First-principles data

Task: estimate the r²SCAN+rVV10 result for CsCl-type EuSe.
Answer: reflectance (450 nm) 29 %, reflectance (550 nm) 25 %, reflectance (633 nm) 20 % and reflectance (650 nm) 20 %

Task: estimate the DFT-r2SCAN result for PtPd6W (space group No. 38).
Answer: states at the Fermi level 0.67 per eV per atom

Measurements on unstrained CuScO2 (R-3m) find a = 3.216, c = 17.089 Å (diffraction).
Task: estimate the DFT-HSE06 result for rhombohedral CuScO2 (+1.5% biaxial strain in the (11-20) plane).
Answer: lattice constant a 3.251 Å, lattice constant c 17.31 Å, density 4.475 g/cm³, mean distance to the nearest neighbour 1.922 Å, shortest distance from O to its first shell of neighbours 1.855 Å and longest distance from O to its first shell of neighbours 1.855 Å

Experimentally, NiMnSb (F-43m) has a plasma energy of 4.46 eV (film, 300 K, IR reflectance).
Task: estimate the DFT-r2SCAN result for half-Heusler NiMnSb (space group No. 216).
Answer: unscreened plasma energy of free electrons 5.37 eV, lowest plasmon 1.37 eV, width of clear window above plasmon 0.00 eV, sunlight absorbed by an opaque piece 50 %, daylight through a 10 nm film 35 % and mean interband ε2 from 800 to 2500 nm 6.4

Task: estimate the r²SCAN+U with independent particles and r²SCAN+U's gap result for V3Cu5KO13 (space group No. 2).
Answer: spread of the onset of absorption between polarisations 0.14 eV, electronic permittivity by independent particles 5.25, absorption coefficient at 589 nm 3.47 per μm and limiting solar efficiency of a film 30 nm thick 6.7 %

Task: estimate the DFT-r2SCAN result for GaSnO4B (space group No. 62) (at 300 K).
Answer: frequency below which heat is carried (50%) 53 cm-1 and frequency below which heat is carried (90%) 147 cm-1

Q: What does DFT-r2SCAN give for Al6NiCa (102) (space group No. 123) (terminated by Al over 2 Al)?
A: The tensile surface stress averaged over directions is 0.5 N/m.

Q: What does r²SCAN, against HSE06's band edges give for a H interstitial in RuZn5Mg10F32 (space group No. 47)?
A: The defect's acceptor level, above the valence-band top is 0.40 eV, the defect's deepest level, from the nearer band edge is 0.40 eV and the formation energy of interstitial H⁺ at the valence-band top is 1.75 eV.

Q: What does GFN1-xTB (tight binding) give for Si (space group No. 206) (+3% uniaxial strain along [001], other dimensions held)?
A: The lowest optical phonon at the zone centre (negative if imaginary) is 141.1 cm⁻¹.

Q: What does DFT-r2SCAN give for alpha-ThSi2-type LaSi2?
A: The volume is 21.8 Å³ per atom.

Task: estimate the DFT-r2SCAN result for Y-site Be in a-Y2O3 (mean over sites, Fermi level at the valence band's top, against hcp Be and hcp Y) (remark: the same calculation in HSE06 failed its lab check; a learned potential made the glass).
Answer: formation energy (charge 0) 5.31 eV and formation energy (charge -1) 5.64 eV

Task: estimate the rev-vdW-DF2 result for Sc4PdNi2Cu (space group R-3m).
Answer: density of states within about 0.2 eV of the Fermi level 0.682 states/eV per atom